Computed values

With MS-PBEl, we obtain for RbF₂ (space group I4/mmm) (ε_[100] = +1%, uniaxial) a density of states within about 0.2 eV of the Fermi level of 1.680 states/eV per atom and a mean Fermi velocity of 0.649 10⁵ m/s.

Calculations on RhCoAl (space group Fmmm) with PBEsol+DMFT yield a largest lasting moment of a d shell in the paramagnet of 1.158 μB, a largest instantaneous moment of a d shell of 1.746 μB and a mass enhancement of the quasiparticles of 2.852.

Calculations on Sr₂Zn₂O₂TeS (space group P3m1) with DFT-r2SCAN yield an energy of formation of -1.92 eV per atom.

Calculations on In₅As₄Sb (space group R3m) (pressurized to 2 GPa) with GFN1-xTB (tight binding) yield a lowest optical phonon at the zone centre (negative if imaginary) of -29.63 cm⁻¹.

With DFT-r2SCAN, we obtain for Sr₂P₂S₆ (space group P2₁/c) (600 K) a frequency below which heat is carried (50%) of 34 cm-1 and a frequency below which heat is carried (90%) of 75 cm-1.

With DFT-r2SCAN, we obtain for CaEuH2Cl2 (space group P4mm) an energy above hull of 5 meV/atom, a cohesive energy of 3.68 eV/atom and a density of 4.16 g/cm³.

With DFT-r2SCAN, we obtain for eta-AuSn₄ (space group Ccce) an energy of formation of 0.03 eV per atom. In the lab, AuSn4 (phase not stated) shows a formation enthalpy of -0.0802 eV/atom (298.15 K).

Calculations on Ba₁₃Sn₈Si₆P₂₂ (space group I4̄2m) with r2SCAN+rVV10 yield a distance to the next valence band of 0.00 eV.

With r2SCAN+rVV10, we obtain for Ca2LaAgTe4 (space group P2/m) an energy above hull of 94 meV/atom, a cohesive energy of 4.22 eV/atom, a density of 5.46 g/cm³ and a formation energy with spin-orbit coupling of -1.477 eV/atom.

Calculations on Ga4SnSe7 (space group Pc) with DFT-HSE06 yield a computed least direct gap of 2.62 eV. As measured, it has a band gap of 2.55 eV.

Calculations on Rb₂K₂Sb₂O₅ (space group Cm) with DFT-r2SCAN yield an electrons per atom (filled shells, Sb 5p) of 1.8, a band centre from the valence band top (filled shells, Sb 5p) of -2.78 eV, an electrons per atom (filled shells, O 2p) of 5.1 and a band centre from the valence band top (filled shells, O 2p) of -1.77 eV.

Calculations on TmAuSn (space group F4̄3m) with DFT-r2SCAN yield a mean Bader charge (Tm) of 1.70 e, a mean Bader charge (Au) of -1.57 e and a mean Bader charge (Sn) of -0.13 e.